First-principles data

Task: estimate the r2SCAN result for orthorhombic cobalt(IV) oxide (Pnnm, #58) (without spin polarization).
Answer: formation energy -1.1 eV/atom

Q: What does r2SCAN give for tetragonal LaRu₂Ga₂ intermetallic (I4/mmm, #139)?
A: The cell volume per atom is 19 A^3/atom.

Task: estimate the r2SCAN result for orthorhombic yttrium nickel aluminum silicide YNiAlSi (Cmcm, #63).
Answer: cell volume per atom 17 A^3/atom

Task: estimate the r2SCAN result for hexagonal BaPd₂Cd₃ intermetallic (P6/mmm, #191).
Answer: formation energy -0.5 eV/atom

Task: estimate the PBEsol result for trigonal ZnMgAsF (P3m1, #156).
Answer: electron effective mass m* 0.22 m_e

Task: estimate the PBE result for tetragonal tantalum molybdenum boride Ta₂Mo₃B₄ (P4̄m2, #115) (without spin polarization).
Answer: ρ 11.18 g/cc, crystal binding energy relative to isolated atoms 7.28 eV/atom and electronic DOS g(EF) 0.39 per eV per atom

Q: What does PBE give for AlCu (P-6m2)?
A: The (ρλ)_ab is 12.40 10⁻¹⁶ Ω m² and the ρ0λ along c is 11.96 10⁻¹⁶ Ω m².

Task: estimate the MEAM (force field) result for rocksalt titanium(IV) carbide (at 2.5 GPa).
Answer: cell volume per atom 11 A^3/atom
Measurements on TiC (Fm-3m) at ambient pressure find a volume of 10.13 Å³/atom (diffraction).

Q: What does r²SCAN+rVV10 give for monoclinic SeIBr (Cm, #8)?
A: The formation energy is 0.0 eV/atom.

Task: estimate the HSE06 result for Na2Co2SnSe5 (C2).
Answer: HSE06-calculated average altermagnetic (AM) splitting of opposite-spin bands 0.076 eV

Q: What does PBEsol+DMFT at 600 K, paramagnetic give for K2CoFeO4 (I-4) (double counting: following, kelvin: 600)?
A: The paramagnetic DFT+DMFT gap is 2.8 eV, the largest long-lived local moment along one axis in paramagnetic DMFT is 4.6 μB and the largest unscreened (instantaneous) local moment along one axis within DMFT is 4.62 μB.

Q: What does SevenNet-l3i5 (machine-learned potential) give for HfZrSiGeO8 (I-4m2)?
A: The K0 is 202 GPa.

Task: estimate the r2SCAN result for cubic lithium gold phosphide Li₂AuP (F4̄3m, #216).
Answer: net magnetization 0.0 μ_B/atom

Q: What does r²SCAN+U+rVV10 give for Cs2AgFeCl6 (Cm)?
A: The ρ is 3.99 g/cc and the electronic DOS g(EF) is 0.088 per eV per atom.

Q: What does r2SCAN give for tetragonal palladium silver phosphide Pd₅AgP (P4/mmm, #123)?
A: The calculated Eg is 0.0 eV.

Q: What does r²SCAN+rVV10 give for cubic Mg₂SiS₄ (Fd3̄m, #227)?
A: The net magnetization is 0.0 μ_B/atom.

Q: What does HSEsol give for orthorhombic BiAgSCl₂ (Cmcm, #63)?
A: The cell volume per atom is 24 A^3/atom.
When it is measured, the volume is 24.02 Å³/atom (diffraction).

Task: estimate the r2SCAN result for RbCuBr3 (Pbcn).
Answer: ρ 4.24 g/cc, ΔE vs. competing phases 7 meV atom⁻¹ and crystal binding energy relative to isolated atoms 2.79 eV/atom

Q: What does r²SCAN+U give for tetragonal manganese hafnium vanadium oxide MnHfV₂O₈ (I4̄m2, #119)?
A: The calculated minimum direct band gap is 1.97 eV.

Q: What does the Wannier-Mott model (on r²SCAN's masses and permittivity) give for 2H-tungsten(IV) selenide?
A: The Wannier exciton Bohr radius aX is 18.2 Å and the exciton binding energy Eb (Wannier–Mott model) is 0.035 eV.

Q: What does r2SCAN give for tetragonal tantalum hafnium carbide TaHfC₂ (P4/mmm, #123)?
A: The calculated Eg is 0.0 eV.

Q: What does r²SCAN+U give for rhombohedral indium chromium oxide InCrO₃ (R3̄, #148)?
A: The cell volume per atom is 11 A^3/atom.

Q: What does r²SCAN+D4 give for orthorhombic Li₄SeBr₂ (Amm2, #38)?
A: The net magnetization is 0.0 μ_B/atom.

Task: estimate the PET-OMAD-S (machine-learned potential) result for hexagonal trititanium aluminide (P6₃/mmc, #194) (at 3 GPa) (remark: without LO-TO splitting).
Answer: highest-frequency Γ mode without LO–TO splitting 333 1/cm